Q: What does r²SCAN+rVV10 give for amorphous Al-Si-O-N (cation ratio Al:Si = 88:12, N/(N+O) = 0.16) (remark: a learned potential made the glass)?
A: The κ<sub>min</sub> (Cahill-Pohl, 300 K) is 1.4 W/mK, the Cahill minimum lattice thermal conductivity κ<sub>min</sub> at high temperature is 2.0 W/mK, the longitudinal wave velocity is 8.38 km/s and the transverse sound velocity is 4.58 km/s.

Q: What does r2SCAN give for LaScGa<sub>3</sub> (Cmcm)?
A: The real part of the dielectric constant at a wavelength of 633 nm is 1.3 and the absorptive part ε<sub>2</sub> of the complex permittivity for 633 nm light is 17.

Q: What does r²SCAN+U give for a (110)-oriented surface of Na<sub>2</sub>TiCl<sub>4</sub> (Pbam) (Na termination above Cl, from the bulk band edges)?
A: The E<sub>vac</sub> − E<sub>CBM</sub> is 1.9 eV.

Task: estimate the SevenNet-l3i5 (machine-learned potential) result for TiTa<sub>2</sub>Mo<sub>3</sub> (Cmm2).
Answer: incompressibility 197 GPa

Q: What does r2SCAN give for Mg<sub>2</sub>PtSn<sub>2</sub> (C2/m)?
A: The Im ε<sub>inter</sub> at ħω = 0.5 eV is 66, the Im ε<sub>inter</sub> at ħω = 0.75 eV is 33, the Im ε<sub>inter</sub> at ħω = 1 eV is 19, the Im ε<sub>inter</sub> at ħω = 1.25 eV is 16, the Im ε<sub>inter</sub> at ħω = 1.5 eV is 16 and the Im ε<sub>inter</sub> at ħω = 2 eV is 18.

In the lab, K3BS3 (P21/c) shows a volume of 25.76 Å³/atom (diffraction).
Task: estimate the HSE06 result for K<sub>3</sub>BS<sub>3</sub> (P2<sub>1</sub>/c).
Answer: volume 27 Å³ per atom

Task: estimate the r2SCAN result for ordered YZn<sub>0.5</sub>Mg<sub>0.5</sub> (P4/mmm).
Answer: volume 25 Å³ per atom

Q: What does r2SCAN give for Lu<sub>2</sub>Ni<sub>2</sub>In (Cmmm)?
A: The real part of the dielectric constant at a wavelength of 633 nm is -6.0 and the absorptive part ε<sub>2</sub> of the complex permittivity for 633 nm light is 15.